Calculated properties

r²SCAN gives beta-TaON (space group P21/c) a maximum polar LO phonon wavenumber of 842 cm^-1. r²SCAN gives the tantalum carbide Ta3C2 (space group P-3m1, no. 164) a reflectance at 450 nm of 51 %, a reflectance at 550 nm of 55 %, a reflectance at 633 nm of 55 % and a reflectance at 650 nm of 55 %. r²SCAN predicts that Mn31Si12 (space group P321) has a total magnetic moment per atom of 0.06 μ_B/atom. r²SCAN gives Sr5Ga6O14 (space group P21/c) a formation energy from the elements of -2.56 eV atom⁻¹. PBEsol+DMFT predicts that the vanadium manganese silicide VMn2Si (space group P4/mmm, no. 123) (under biaxial strain of -1.5% in the (001) plane) has a maximum dynamically screened moment of a d shell in the paramagnetic state of 0.373 μ_B, a maximum equal-time d-shell moment of 1.879 μ_B and a mass enhancement factor of 1.455. r²SCAN gives Li2CoGeS4 (space group Pc, no. 7) (600 K) an a-axis phonon thermal conductivity κph of 4.7 W/m·K, a lattice thermal conductivity along the b axis of 4.2 W/m·K and a κ_lat (c axis) of 4.2 W/m·K. r²SCAN gives Sc3Zr4TaN8 (space group R-3m) a calculated VBM–CBM gap of 0.00 eV. r²SCAN+rVV10 gives HgSn3SbP (space group P21/m, no. 11) a shear modulus G of 14.7 GPa, a Young modulus of 38.9 GPa, a negative ratio of transverse to axial strain of 0.33, a theoretical density of 7.26 g/cc, a bulk modulus B of 37.6 GPa and a universal anisotropy of 2.9. r²SCAN with spin–orbit coupling predicts that positive charge carriers (holes) in ZnInAsTe (space group R3m, no. 160) (remark: The undoped crystal's own electrons and holes change the coefficient by 10 μV/K or more up to 10¹⁸ per cm³ at 600 K and up to 10¹⁹ at 900 K, and the second set's often at heavier doping and lower temperature too. Those values hang on the gap, and on giving electrons and holes the same relaxation time. r2SCAN usually makes a gap too narrow. HSE06 gives these bands a gap of 0.81 eV) has a Seebeck coefficient at 600 K and a carrier concentration of 1e+18 cm⁻³ of 525 μV/K, a Seebeck coefficient at 600 K and a carrier concentration of 1e+19 cm⁻³ of 357 μV/K, a Seebeck coefficient at 600 K and a carrier concentration of 1e+20 cm⁻³ of 176 μV/K and a Seebeck coefficient at 600 K and a carrier concentration of 1e+21 cm⁻³ of 66 μV/K. r²SCAN+rVV10 gives Al2S2IBr (space group Cm, no. 8) a valence-band separation Ev1 − Ev2 of 0.98 eV. r²SCAN predicts that half-Heusler HfRhSb has a theoretical density of 10.91 g/cc, a signed distance to the hull of all other phases (positive above) of -299 meV atom⁻¹ and an atomisation energy per atom of 5.86 eV atom⁻¹. r²SCAN predicts that the potassium dysprosium fluoride K3DyF6 (space group P3m1, no. 156) (remark: 4f moments left out) has a total magnetic moment per atom of 0.00 μ_B/atom. GGA-PBEsol predicts that alpha-cristobalite silica (under biaxial strain of +2% in the (100) plane) has a mean atomic volume of 15.6 Å^3/atom. As measured, unstrained SiO2 (P41212) has a volume of 14.35 Å³/atom (diffraction). r²SCAN gives SrCa(OH)2Cl2 (space group P3m1, no. 156) a calculated VBM–CBM gap of 5.88 eV. r²SCAN gives perovskite LuGaO3 (space group Pnma, no. 62) (600 K) an intragrain lattice thermal conductivity along a for a grain size of 100 nm of 2.6 W/m·K, a phonon thermal conductivity in the b direction inside one 100 nm grain of 2.7 W/m·K and an intragranular κ_lat along the c axis (grain size 100 nm) of 2.7 W/m·K. HSE predicts that amorphous Al53Si42Ti5 oxide (remark: a learned potential made the glass) has a calculated energy gap including band tails of 4.896 eV. r²SCAN gives intermetallic CaY2Pd (space group P4/mmm, no. 123) a mean atomic volume of 29.7 Å^3/atom. r²SCAN+U gives the thallium niobium vanadium chloride TlNb3VCl11 (space group Pnma, no. 62) a nearest-neighbour bond length d(Nb–Cl) of 2.44 Å, a nearest-neighbour bond length d(V–Cl) of 2.46 Å and a nearest-neighbour bond length d(Tl–Cl) of 3.24 Å. r²SCAN+U predicts that MgCoB2O5 (space group P-1) has a total magnetic moment per atom of 0.00 μ_B/atom. r²SCAN predicts that a (001)-oriented surface of high-temperature trivanadium pentoxide (space group C2/c, no. 15) (top layer O, then V and O) has a work function Φ of 4.59 eV. GW (G₀W₀@r²SCAN) predicts that bismuth ferrite (BiFeO3) (space group R3m, no. 160) has a calculated VBM–CBM gap of 2.84 eV. MACE-MPA-0 (machine-learned potential) gives intermetallic Mg2RuIn (space group P63/mmc, no. 194) (remark: without LO-TO splitting) a highest-frequency Γ mode without LO–TO splitting of 263 cm^-1. PET-OMAD-S (machine-learned potential) predicts that intermetallic SrMgPd2Ga (space group I-4m2, no. 119) has a formation energy from the elements of -0.63 eV atom⁻¹. r²SCAN+rVV10 predicts that GeWTe3 (space group P-1, no. 2) has a mean atomic volume of 28.1 Å^3/atom.